When Cs2AgVS4 [Fddd] is calculated with r2SCAN+rVV10, the computed direct band gap is 1.78 eV. When In₃ScNa₄S₈ [No. 166] is calculated with r²SCAN, the DOS effective mass md* of the conduction band is 0.88 m_0, the CB effective density of states at 300 K is 2.1e+19 cm^-3, the energy separation to the next conduction band is 0.00 eV, the mh is 1.0 m_0, the density of states effective mass of holes is 6.5 m_0 and the valence-band effective DOS at 300 K is 4.2e+20 cm^-3. When Ga₂Ag₂Mg₂Ba [No. 166] is calculated with r²SCAN, the Ga quadrupolar coupling magnitude is 6.51 MHz and the highest pure quadrupole resonance frequency of gallium is 3.26 MHz. When Cu₃AsSe₃S [No. 160] (1 GPa) is calculated with r²SCAN, the lattice constant a is 7.745 Å, the length of lattice vector c is 9.388 Å, the D_calc is 5.461 g/cm^3, the average nearest-neighbor distance ⟨dNN⟩ is 2.307 Å, the shortest bond length from Cu to its first coordination sphere is 2.242 Å and the longest Cu bond length in the first coordination shell is 2.381 Å. When W at the Nb position in CrSi2-type NbGe₂ (1 of 9 replaced) is calculated with OFR2, the density of states within about 0.4 eV of the Fermi energy is 0.349 states/eV per atom. When ZnCoFeNb [No. 216] is calculated with r2SCAN with spin–orbit coupling, the orbital magnetic moment of iron with spins along c is 0.050 Bohr magnetons, the orbital magnetic moment of cobalt with spins along c is 0.061 Bohr magnetons and the orbital moment of Co for a-axis magnetisation is 0.055 Bohr magnetons. When K₃O₄Cl [No. 139] is calculated with GGA-PBEsol, the c33 is 59.05 GPa, the c44 is 3.67 GPa, the isotropic Poisson ratio (VRH) is 0.318, the polycrystalline P-wave velocity is 3.953 km s⁻¹, the transverse elastic wave velocity in the polycrystal is 2.044 km s⁻¹ and the elastic Debye temperature θD is 249.2 K. When L12 Fe3Pt [Pm-3m] is calculated with EAM (force field), the lowest zone-center optical phonon frequency (negative if imaginary) is 144.6 cm⁻¹. We ran HSE06+D3(BJ) on CdV₂Cl₆ [No. 12] (remark: not the ground state) and found that its electron effective mass is 0.53 m_0. We ran r²SCAN on Ga₂Co₃Pr [No. 191] and found that its total magnetic moment without the 4f contribution is 0.00 μB per formula unit. When a La–Y defect pair (La_Zr–Y_Zr) in ordered Hf₀.₅Zr₀.₅O₂ [No. 7] (ordered alloy phase) is calculated with PBE0 (remark: the host may rearrange around La_Zr–Y_Zr(+2); the host may rearrange around La_Zr–Y_Zr(+1)), the (2+/+) defect level above the top of the valence band is 0.83 eV. We ran r2SCAN+rVV10 on UBaCs₂Se₄ [No. 10] and found that its magnetization M is 0.2 Bohr magnetons per atom. We ran r2SCAN+rVV10 on C₂₀H₄₀CuN₆O₆ [No. 2] and found that its E_hull is 215 meV/atom, its crystal binding energy relative to isolated atoms is 4.29 eV per atom and its D_calc is 1.59 g/cm^3. We ran r2SCAN+rVV10 on Al₂Si₄O₁₂ [No. 2] and found that its vibrational free energy F_vib at T = 50 K is 101 meV/atom, its vibrational free energy F_vib at T = 100 K is 100 meV/atom, its vibrational free energy F_vib at T = 200 K is 96 meV/atom, its vibrational free energy F_vib at T = 298 K is 85 meV/atom, its vibrational free energy F_vib at T = 600 K is 25 meV/atom and its vibrational free energy F_vib at T = 1000 K is -105 meV/atom. We ran HISS on PtSeO₄ [No. 63] (remark: doubtful) and found that its hole eff. mass (directional harmonic avg.) is 1.794 m_0. When an O monovacancy in palmierite-type V₂Ba₃O₈ (6c lattice site at (0, 0, 0.33) in reduced coordinates) is calculated with DD-RSH-CAM (remark: further charges may be stable), the (2+/+) defect level above the top of the valence band is 3.82 eV, the (2+/+) defect level below the bottom of the conduction band is 3.40 eV, the (+/0) defect level above the top of the valence band is 4.79 eV and the (+/0) defect level below the bottom of the conduction band is 2.43 eV. When ReLa₃O₈ [No. 63] is calculated with r²SCAN, the average volume of lanthanum atoms by Bader partitioning is 18.2 Å3, the average volume of rhenium atoms by Bader partitioning is 8.6 Å3 and the average volume of oxygen atoms by Bader partitioning is 13.2 Å3. We ran r²SCAN on Pu₂CrK₃S₆ [No. 12] and found that its μ0M is 0.50 T. We ran r2SCANh on NbTiMgLiO₆ [No. 146] and found that its high-frequency relative permittivity is 4.11, its minimum optical phonon frequency at q = 0 is 194 cm⁻¹ and its highest optical phonon frequency for q → 0 including the nonanalytic term is 841 cm⁻¹. When In₃Co₂Hf₃ [No. 189] is calculated with r²SCAN, the elastic stiffness constant C11 is 209 GPa, the elastic stiffness constant C12 is 81.7 GPa, the elastic stiffness constant C13 is 84.1 GPa, the elastic stiffness constant C33 is 188 GPa and the elastic stiffness constant C44 is 85.2 GPa. We ran r2SCAN+D3(BJ) on Hf₃S₅Te [No. 157] and found that its electron effective mass is 0.59 m_0. When Ba₂Ge₃ [No. 44] is calculated with r²SCAN, the L* is 66, the a* is 2, the color parameter b* is -6 and the metric chroma C*ab is 7. We ran r2SCAN+U on PdMnBi₂O₆ [No. 146] and found that its magnitude of the Mn spin magnetic moment with spin-orbit coupling is 3.87 Bohr magnetons. In the lab, LaC2 (I4/mmm) shows a volume of 16.95 Å³/atom (diffraction). When LaC₂ [No. 225] is calculated with AM05, the average volume per atom is 17 Å3/atom. When C₄H₁₂F₃FeN₂O₄S [No. 2] is calculated with r2SCAN+rVV10, the N 2p electron count per atom (filled states) is 3.6, the VBM-referenced center of mass of the occupied N 2p partial DOS is -7.00 eV, the H 1s electron count per atom (filled states) is 0.6, the VBM-referenced center of mass of the occupied H 1s partial DOS is -5.57 eV, the Fe 3d electron count per atom (filled states) is 5.6 and the VBM-referenced center of mass of the occupied Fe 3d partial DOS is -4.11 eV. When HgFrAs [No. 194] is calculated with r2SCAN+rVV10, the absorptive part of the interband relative permittivity at 3 eV is 9.4 and the absorptive part of the interband relative permittivity at 5 eV is 4.4. When PaNiLiO₄ [No. 74] is calculated with r2SCAN+U, the hole effective mass along [001] is 1.8 m_0, the effective mass of holes in the a direction is 4.0 m_0 and the hole mass along the b-axis is 6.1 m_0. When In₃Pt₄CaSr₂ [No. 115] is calculated with r²SCAN, the L* is 78, the a* is 0.00, the color parameter b* is 15 and the metric chroma C*ab is 15. We ran HSE on Ti₂GdRbO₆ [No. 36] and found that its computed direct band gap is 4.51 eV, its computed band gap including spin-orbit coupling is 4.51 eV, its D_calc is 5.62 g/cm^3 and its ΔE vs. competing phases is 81 meV/atom. When CaMn5Cl12 [C2/m] is calculated with r2SCAN+U+rVV10, the elastic stiffness constant C46 is -1.4 GPa. We ran r²SCAN on a dilute Pd solute in antiperovskite InSc₃N [No. 221] (remark: it replaces In) and found that its solution energy at the solubility limit is 0.01 eV and its change in volume on solute incorporation is -4.5 Å³ per solute atom. We ran HSE on MnP-type PdSi (under biaxial strain of -1% in the (001) plane) and found that its lowest zone-center optical phonon frequency (negative if imaginary) is 95.07 cm⁻¹.